Simulation summary

r2SCAN+rVV10 gives orthorhombic BaPd3ZnSi4 (Cmcm, #63) a density of 6.58 g/cm³, a cohesive energy of 4.55 eV/atom and a states at Fermi level of 0.28 per eV per atom.

PBEsol gives Ba3W2O9 (R-3c) a formation energy of -2.75 eV/atom.

r2SCAN, of the electrons alone, at long wavelengths gives rhombohedral NaDyTi2O6 (R3, #146) a refractive index of 2.283 and a birefringence of 0.112.

r2SCANh gives orthorhombic ordered BaZr0.5Ti0.5O3 (Amm2, #38) a calculated band gap of 4.14 eV. When BaZr0.5Ti0.5O3 (alloy, Pm-3m) is measured, the band gap is 3.3 eV (diffuse reflectance).